Task: estimate the r²SCAN result for Ti5Nb2Pd [I4/mmm, no. 139].
Answer: volume per atom 16.8 Å^3/atom

Q: What does GGA-PBEsol give for Mg3CdO4 [P4/mmm, no. 123]?
A: The volume per atom is 10.5 Å^3/atom.

Task: estimate the AM05 result for cubic CaZrF6 [Fm-3m] (+1.6% biaxial strain in the (001) plane).
Answer: volume per atom 19.7 Å^3/atom

Task: estimate the r²SCAN result for Sr3InGa [Cmcm, no. 63].
Answer: volume per atom 36.4 Å^3/atom

Task: estimate the r²SCAN result for NiPd2Zn5 [I4/mmm].
Answer: volume per atom 13.3 Å^3/atom

Task: estimate the N12 result for Ba2H2Br3Cl [Pm].
Answer: volume per atom 27.6 Å^3/atom

Task: estimate the r²SCAN+rVV10 result for NH4AlI4 [I41/a, no. 88].
Answer: volume per atom 25.7 Å^3/atom

Measurements on unstrained Ca3SnO (Pm-3m) find a volume of 22.59 Å³/atom (diffraction).
Task: estimate the r²SCAN-L result for antiperovskite Ca3SnO [Pm-3m, no. 221] (under uniaxial strain of -0.75% in the [111] direction).
Answer: volume per atom 22.1 Å^3/atom

Q: What does r²SCAN+rVV10 give for Sr3Bi2O [Pbam]?
A: The volume per atom is 30.4 Å^3/atom.

Task: estimate the SevenNet-l3i5 (machine-learned potential) result for Ag3Au2In [P1, no. 1].
Answer: volume per atom 18.7 Å^3/atom

Task: estimate the MACE-MPA-0 (machine-learned potential) result for BaRh2GeAs [I4mm] (-1.5% biaxial strain in the (001) plane).
Answer: volume per atom 21.9 Å^3/atom

Task: estimate the r²SCAN result for NiIrP [F-43m, no. 216].
Answer: volume per atom 13.0 Å^3/atom

Q: What does r²SCAN give for Lu6Se5 [C2/m] (-0.8% biaxial strain in the (001) plane)?
A: The volume per atom is 23.1 Å^3/atom.

Task: estimate the r²SCAN result for LiAgGaF5 [C2/c, no. 15].
Answer: volume per atom 12.6 Å^3/atom

Task: estimate the DFT-LDA result for CuInGeS4 [I-4].
Answer: volume per atom 20.9 Å^3/atom

Task: estimate the r²SCAN+rVV10 result for AuSbTe3 [P-3m1].
Answer: volume per atom 28.3 Å^3/atom

Experiment gives Se (P3121) a volume of 27.26 Å³/atom (diffraction).
Q: What does HSE06+D3 give for trigonal selenium [P3121, no. 152]?
A: The volume per atom is 29.7 Å^3/atom.

Q: What does rVV10 give for Mo2ReSnS8 [Pm]?
A: The volume per atom is 19.8 Å^3/atom.

Q: What does r²SCAN give for hexagonal perovskite Ba3MgRu2O9?
A: The volume per atom is 13.6 Å^3/atom.

Task: estimate the PET-OMat-S (machine-learned potential) result for chalcopyrite cadmium silicon phosphide.
Answer: volume per atom 21.7 Å^3/atom

Measurements on MoNi3 (Pmmn) find a volume of 11.90 Å³/atom (diffraction).
Q: What does BEEF-vdW give for MoNi3 [P63/mmc, no. 194]?
A: The volume per atom is 12.1 Å^3/atom.

Q: What does GGA-PBEsol give for ScAlN2 [C2/m, no. 12] (under uniaxial strain of -1% in the [100] direction)?
A: The volume per atom is 9.8 Å^3/atom.

Task: estimate the GGA-PBEsol result for NiAg3 [P63/mmc, no. 194].
Answer: volume per atom 15.1 Å^3/atom

Experimentally, Ti5Ga4 (P63/mcm) has a volume of 16.21 Å³/atom (diffraction).
Task: estimate the r²SCAN result for Ti5Ga4 [P63/mcm].
Answer: volume per atom 16.0 Å^3/atom

Experiment gives unstrained WO3 (P4/ncc) a volume of 13.74 Å³/atom (diffraction).
Task: estimate the r²SCAN-L result for tetragonal WO3 [P4/ncc] (+3.6% uniaxial strain along [100]).
Answer: volume per atom 14.0 Å^3/atom

Measurements on Co3Sn2S2 (R-3m) find a volume of 15.54 Å³/atom (diffraction).
Task: estimate the r²SCAN result for shandite-type Co3Sn2S2.
Answer: volume per atom 15.4 Å^3/atom

Q: What does r²SCAN give for Mg2HgSeTe2 [Cm, no. 8]?
A: The volume per atom is 31.8 Å^3/atom.

Q: What does PET-MAD-S 1.6+D3(BJ) (machine-learned potential) give for BiPTe2S [P2/m, no. 10]?
A: The volume per atom is 28.4 Å^3/atom.

Q: What does GGA-PBEsol give for InAl3SbAs3 [P3m1] (+1% biaxial strain in the (0001) plane)?
A: The volume per atom is 26.1 Å^3/atom.

Task: estimate the HSEsol result for BaYSbS4 [Pnma].
Answer: volume per atom 25.4 Å^3/atom

As measured, Na2Ti2Sb2O (I4/mmm) has a volume of 20.40 Å³/atom (diffraction).
Q: What does r²SCAN give for Na2Ti2Sb2O [I4/mmm, no. 139]?
A: The volume per atom is 20.5 Å^3/atom.

Q: What does r²SCAN give for Sr3PbSn2O9 [P-3m1, no. 164] (at 4 GPa)?
A: The volume per atom is 13.7 Å^3/atom.